Computed values

compound	space group	system	lab value	functional	result
Cu4ScInAl2S4Se4	C2	-	-	GLLB-SC	computed smallest direct gap 2.270 eV
Rh2ZnGa	Fm-3m	partner: Cu(111)	-	r2SCAN+rVV10	work of adhesion to Cu(111) by r2SCAN+rVV10 3.20 J/m²
KCuZrS3	P21/m	-	KCuZrS3 (Cmcm): band gap 1.4 eV (powder, diffuse reflectance)	HSE06	computed least direct gap 1.45 eV; computed band gap with spin-orbit coupling 1.39 eV; density 3.54 g/cm³; energy above competing phases -60 meV/atom
Ti5Fe4Ga	P4/mmm	-	-	r2SCAN	plasma frequency 3.70 eV; rms Fermi velocity 3.75 ×10⁵ m/s; resistivity times mean free path 15.5 ×10⁻¹⁶ Ω m²; lowest plasma frequency 2.34 eV; highest plasma frequency 4.21 eV; resistivity times mean free path along best axis 12.3 ×10⁻¹⁶ Ω m²
K2OsO3	P63/m	-	-	r2SCAN shifted to the HSE06 gap	refractive index at long wavelengths 1.74; electronic permittivity 3.01; refractive index at 589 nm 1.77; birefringence at long wavelengths 0.108; birefringence at 589 nm 0.110; Abbe number 27
KMn(HSO4)(SO4)·2H2O	P1	-	-	r2SCAN+U shifted to the HSE06 gap	refractive index at 589 nm (at 45° from c) 1.54; refractive index at 589 nm (at 41° from a) 1.56; refractive index at 589 nm (at 42° from b) 1.57
CrB-type YSi	-	-	-	r2SCAN+rVV10	bulk modulus 95 GPa
Al4SbAs3	P-43m	-	-	r2SCAN+rVV10	distance to the next valence band 0.00 eV